- antimony sulfobromide in C2/m: rVV10 V/N 27.8 Å³ per atom [lab value: SbSBr (Pnma): volume 26.01 Å³/atom (diffraction)]
- La₃Ti₂N₆ in I4/mmm: r2SCAN V/N 14.6 Å³ per atom